Simulation summary

Q: What does HSE06 give for Ba2NiH6 (space group #64)?
A: The theoretical least direct gap is 2.70 eV and the theoretical band gap with spin-orbit coupling is 2.68 eV.

Q: What does GW (G0W0 from r²SCAN) give for CdBeTe2 (space group #122)?
A: The theoretical least direct gap is 3.05 eV, the quasiparticle weight at valence top is 0.79, the quasiparticle weight at conduction bottom is 0.81, the theoretical band gap with spin-orbit coupling is 2.76 eV and the theoretical least direct gap with spin-orbit coupling is 2.76 eV.

Q: What does HSE06 give for Ag2HgO2 (space group #14)?
A: The theoretical least direct gap is 1.90 eV.

Q: What does HSE06 give for K2Co(HPO3)2·2H2O (space group #12)?
A: The theoretical least direct gap is 5.01 eV.

Q: What does r2SCAN give for BiInTa2O8 (space group #2)?
A: The theoretical least direct gap is 3.64 eV and the theoretical band gap with spin-orbit coupling is 3.47 eV.

Task: estimate the PBE0 result for Ag2WO4 (space group #34) (using the r²SCAN-relaxed structure).
Answer: theoretical least direct gap 3.66 eV
In experiments on it, the optical gap is 3.22 eV (at an unstated temperature, on a commercial sample).

Q: What does HSE06 give for famatinite InGa3As4?
A: The theoretical least direct gap is 1.08 eV.
Experiment gives In0.25Ga0.75As (alloy, F-43m) a band gap of 1.18 eV (film, strained on GaAs, optical measurement).

Task: estimate the r2SCAN result for Gd3VO7 (space group C2221).
Answer: theoretical least direct gap 1.84 eV